| Formula | Space group | Functional | Volume [Å³/atom] | measured |
|---|---|---|---|---|
| AlSb | F-43m | PET-OMat-S (machine-learned potential) | 30.2 | volume = 28.86 Å³/atom (diffraction) |